Calculated properties

Calculations on aluminum titanate (Al2TiO5) (No. 62) with HSE yield a calculated band gap of 5.8 eV.
With WC, we obtain for Ba3OsSb2O6 (No. 164) a calculated band gap of 0.0 eV.
With HSE, we obtain for TaV2Te6 (No. 12) a calculated band gap of 0.0 eV.
With r²SCAN, we obtain for AgZnF4 (No. 84) a calculated band gap of 0.3 eV.
With r2SCAN+rVV10, we obtain for CoZn3 (No. 221) a calculated band gap of 0.0 eV.
With vdW-DF2, we obtain for YRh2Al2 (Fmmm) a calculated band gap of 0.0 eV.
Calculations on R-niobium(V) oxide (No. 12) (+1% equibiaxial strain in (010)) with vdW-DF2 yield a calculated band gap of 2.4 eV. In experiments on unstrained Nb2O5 (U3O8 type), the band gap is 3.3 eV.
With HSE, we obtain for Ag3CuS2 (I41/amd) (on the r2SCAN structure) a calculated band gap of 1.0 eV. Experiment gives it an optical gap of 1.05 eV (at room temperature, by diffuse reflectance, on a powder).